Q: What does r²SCAN+rVV10 give for Ce2Y2CI5 (space group C2/m, no. 12)?
A: The average volume per atom is 32.3 A^3/atom.

Q: What does DFT (PBEsol) give for Na2PbHfSe4 (space group P2/m, no. 10)?
A: The average volume per atom is 24.9 A^3/atom.

Q: What does DFT (PBEsol) give for NbIrCo6 (space group P4/mmm, no. 123)?
A: The average volume per atom is 11.4 A^3/atom.

Task: estimate the r²SCAN+D3(BJ) result for Ba2Nb2O7 (space group C2/m, no. 12) (+3% axial strain in the [010] direction).
Answer: average volume per atom 20.3 A^3/atom

Task: estimate the r2SCAN meta-GGA result for CrMn3Ni2 (space group Amm2, no. 38) (at 4 GPa).
Answer: average volume per atom 10.4 A^3/atom

Task: estimate the PBEsol+SOC result for elemental antimony (space group Im-3m, no. 229) (at 2 GPa).
Answer: average volume per atom 25.3 A^3/atom
Experimentally, Sb (R-3m) at ambient pressure has a volume of 30.20 Å³/atom (diffraction).

Task: estimate the N12 result for In5GaAs2P2Sb2 (space group C2, no. 5).
Answer: average volume per atom 28.0 A^3/atom

Task: estimate the WC result for delafossite LaCuO2 (+3% axial strain in the [11-20] direction).
Answer: average volume per atom 18.0 A^3/atom
In experiments on unstrained LaCuO2 (R-3m), the volume is 18.10 Å³/atom (diffraction).

Task: estimate the r2SCAN meta-GGA result for LiGaSnF6 (space group P312, no. 149).
Answer: average volume per atom 13.1 A^3/atom

Q: What does DFT (PBEsol) give for In3Al3Sb2As4 (space group P3m1) (at 3 GPa)?
A: The average volume per atom is 26.3 A^3/atom.

Task: estimate the DFT (PBEsol) result for Rh2InSn3 (space group Fmm2, no. 42).
Answer: average volume per atom 19.3 A^3/atom

Q: What does r2SCAN meta-GGA give for Hf3SiO8 (space group P-43m)?
A: The average volume per atom is 10.4 A^3/atom.

Q: What does r2SCAN meta-GGA give for Ca2Au3Ga (space group Fmmm, no. 69)?
A: The average volume per atom is 22.1 A^3/atom.

Q: What does r2SCAN meta-GGA give for B6AsP5 (space group P31m, no. 157)?
A: The average volume per atom is 12.0 A^3/atom.

Q: What does DFT (PBEsol) give for PdAu6Al (space group P4/mmm, no. 123)?
A: The average volume per atom is 16.3 A^3/atom.

Task: estimate the r²SCAN+rVV10 result for Cu5SeS2 (space group I4/mmm).
Answer: average volume per atom 15.5 A^3/atom